Computed values

Experiment gives CaSO4 (Cmcm) a highest zone-centre phonon of 1160 cm⁻¹ (Raman).
Q: What does a learned potential, harmonic, on a structure that the potential relaxed and DFT didn't give for CaSO4 (P21/c)?
A: The maximum phonon frequency at Γ from a machine-learned interatomic potential (no NAC) is 1219 cm^-1, the minimum phonon frequency over cell-doubling q-points with a machine-learned interatomic potential (negative values denote imaginary frequencies) is 27 cm^-1, the maximum phonon frequency (machine-learning potential) is 1267 cm^-1, the ⟨ωph⟩ (ML potential) is 495 cm^-1, the edge ratio ν_high/ν_low of the lowest-lying vibrational band gap predicted by an ML potential (1 for a gapless spectrum) is 1.15 and the vibrational zero-point energy calculated with a machine learning force field is 92.1 meV atom⁻¹.